Computed values

Task: estimate the DFT (r2SCAN) result for TmCuPb in No. 186.
Answer: ⟨V<sub>Bader</sub>⟩(Tm) 16.7 Å3, ⟨V<sub>Bader</sub>⟩(Cu) 17.9 Å3 and ⟨V<sub>Bader</sub>⟩(Pb) 30.1 Å3

Task: estimate the HSE06, corrected for spin-orbit coupling result for antiferroelectric orthorhombic lead hafnate.
Answer: computed E<sub>g</sub> 3.61 eV
As measured, it has a band gap of 3.4 eV (perovskite, optical measurement).